Computed values

LaO$_{8}$ScTa$_{2}$ [No. 5] by PBE0-1/3 -> lowest optical phonon at the zone centre (negative if imaginary) 88.56 cm⁻¹
titanite-type CaGe2O5 [C2/c] by r²SCAN -> static dielectric constant 11.3 [experiment: CaGe2O5 (phase not stated): static permittivity 10.9 (ceramic, at 10 GHz)]
AuNi$_{2}$Zn$_{3}$ [No. 123] by r²SCAN -> field gradient Vzz (Ni) 0.38 ×10²¹ V/m², field gradient's asymmetry (Ni) 0.00, quadrupole coupling size (Ni) 1.47 MHz, highest NQR line (Ni) 0.735 MHz
CaFe(CO3)2 [P-1] by r²SCAN+U -> bulk modulus 100 GPa
Ca$_{2}$NbNdO$_{6}$ [No. 7] by r²SCAN -> volume 13.4 Å³/atom
La$_{5}$Tl$_{3}$ [No. 140] by r²SCAN -> mean Bader charge (La) 1.08 e, mean Bader charge (Tl) -1.80 e
Br$_{3}$CrHg [No. 148] by r²SCAN+U+rVV10 -> electrons per atom (filled shells, Hg 5d) 10, band centre from the valence band top (filled shells, Hg 5d) -5.08 eV, electrons per atom (filled shells, Cr 3d) 4.6, band centre from the valence band top (filled shells, Cr 3d) -3.84 eV, electrons per atom (filled shells, Br 4p) 5.3, band centre from the valence band top (filled shells, Br 4p) -3.75 eV
B$_{6}$F$_{2}$O$_{11}$Sr$_{3}$ [No. 4], O$_{\mathrm{i}}$ by r²SCAN with HSE06 band edges -> unpaired electrons (charge +2) 0.00, unpaired electrons (charge +1) 1, unpaired electrons (charge 0) 0.00, unpaired electrons (charge -1) 1, unpaired electrons (charge -2) 0.00
Ge$_{2}$InLa$_{2}$ [No. 127] by r²SCAN -> vibrational free energy (50 K) 19 meV/atom, vibrational free energy (100 K) 12 meV/atom, vibrational free energy (200 K) -15 meV/atom, vibrational free energy (298 K) -55 meV/atom, vibrational free energy (600 K) -221 meV/atom, vibrational free energy (1000 K) -500 meV/atom
Fe$_{3}$NiSi [No. 198] by r²SCAN (remark: metallic, and in good metals electrons carry most of the heat) -> bulk over shear modulus 2.22, longitudinal sound speed 6.38 km/s, transverse sound speed 3.39 km/s, mean sound speed 3.79 km/s, Debye temperature 498 K, minimum lattice thermal conductivity 1.4 W/(m K)
K$_{2}$Np$_{2}$PuSe$_{6}$ [No. 12] by r²SCAN+rVV10 -> states at the Fermi level 0.25 per eV per atom
Cr$_{2}$K$_{2}$PuS$_{6}$ [No. 12] by HSE06 -> theoretical band gap 1.98 eV
Hf3Ni2IrGa3 [P-62m] by r²SCAN -> theoretical band gap 0.00 eV
FeCr2S4 [C2/m], -2.4% biaxial strain in the (001) plane by r²SCAN (remark: without LO-TO splitting) -> highest zone-center phonon 459 cm-1 [experiment: unstrained FeCr2S4 (cubic spinel, Fd-3m): highest zone-centre phonon 380 cm⁻¹ (single crystal, FIR reflectivity)]
Al$_{2}$Co$_{2}$FeIrTi$_{2}$ [No. 115] by r²SCAN -> log moment slope with log volume 3.88, hydrostatic bulk modulus 183 GPa
ScHf2AlC [P4/mmm] by r²SCAN -> mean Bader basin volume (Sc) 11.1 Å³, mean Bader basin volume (Hf) 16.9 Å³, mean Bader basin volume (Al) 28.4 Å³, mean Bader basin volume (C) 14.9 Å³
ordered AgIn$_{0.5}$Ga$_{0.5}$Te$_{2}$ [No. 82], temperature: 300 by Boltzmann equation in r²SCAN+rVV10 -> mean lattice thermal conductivity at 300 K by the Boltzmann equation in r2SCAN 1.47 W/(m K), lattice thermal conductivity in its worst direction at 300 K by the Boltzmann equation in r2SCAN 1.46 W/(m K), ratio of the best direction's lattice thermal conductivity to the worst's at 300 K by the Boltzmann equation in r2SCAN 1.01, mean width of the phonons, as a share of their frequency, at 300 K by the Boltzmann equation in r2SCAN 4.28 %, share of the lattice thermal conductivity that is tunnelling between modes at 300 K by the Boltzmann equation in r2SCAN 5.59 %
AgMn$_{4}$Se$_{8}$ [No. 216] by r²SCAN -> volume 22.4 Å³/atom
(20$\bar{2}$1)-oriented Fe$_{3}$GeZr$_{2}$ surface [No. 194] by r²SCAN -> surface energy 2.23 J/m2
LaNi$_{3}$Rh$_{2}$ [No. 65] by r²SCAN -> mean Bader charge (La) 1.55 e, mean Bader charge (Ni) -0.14 e, mean Bader charge (Rh) -0.56 e
Li$_{2}$Sb$_{2}$Te$_{2}$Ti$_{3}$ [No. 164] by r²SCAN -> shear modulus 30 GPa, Young's modulus 76 GPa
O$_{5}$Pb$_{3}$Te [No. 36] by r²SCAN+rVV10 -> field gradient Vzz (Te) -41.2 ×10²¹ V/m², field gradient's asymmetry (Te) 0.15
AlBaO$_{5}$Pa [No. 15] by r²SCAN shifted to the HSE06 gap -> onset of direct absorption at 1 per μm 5.65 eV, theoretical onset above band gap 0.34 eV, onset of direct absorption at 10 per μm 6.01 eV, direct absorption at 589 nm 0.00 per μm, efficiency of an ideal solar cell 0.5 μm thick by direct absorption 0.0 %
CeKS$_{4}$Si [No. 4], at 300 K by r²SCAN+rVV10 -> lattice thermal conductivity within one 100 nm grain (a) 0.76 W/(m K), lattice thermal conductivity within one 100 nm grain (b) 0.93 W/(m K), lattice thermal conductivity within one 100 nm grain (c) 0.51 W/(m K)